Calculations on Y2PdPt3Ga4 (P-4m2, #115) with r2SCAN yield a plasma frequency ω_p of 4.22 eV, a √⟨v_F²⟩ of 4.99 ×10⁵ m/s, a product of electrical resistivity ρ and carrier mean free path λ of 15.0 ×10⁻¹⁶ Ω m², a ħω_p,min of 2.51 eV, a maximum plasma frequency of 4.85 eV and a resistivity–mean free path product along the best axis of 11.4 ×10⁻¹⁶ Ω m².
With HSE06, we obtain for Cs2FeCrS4 (Fddd) a calculated minimum vertical gap between the valence and conduction bands of 2.04 eV.
Calculations on C2H10ClN2O2P (P21, #4) with r2SCAN+rVV10 yield an atomic volume of 9 Å³ per atom. In experiments on it, the volume is 8.80 Å³/atom (150 K, diffraction).
With r2SCAN, we obtain for LaPdPtAl (P-6m2, #187) a N(E_F) of 0.47 per eV per atom.
Calculations on Ta3Hf on amorphous HfO2 with r2SCAN with HSE06 band edges (remark: a learned potential made the glass; doubtful) yield a p-type Schottky barrier height of 4.30 eV.
With HSE06, we obtain for CoBr2 (cobalt bromide) (I-42d, #122) a calculated minimum vertical gap between the valence and conduction bands of 4.07 eV. Experimentally, CoBr2 (P-3m1) has a band gap of 3.0 eV (film, 1 layer, scanning tunnelling spectroscopy).
Calculations on Ba5(AsO4)3S (P21/m, #11) with HSE06 yield a calculated VBM–CBM gap of 1.4 eV.
With r2SCAN+rVV10, we obtain for the (001) face of Cu2HgSiSe3S (Cm, #8) (remark: may be polar) an E_surf of 0.9 J m-2.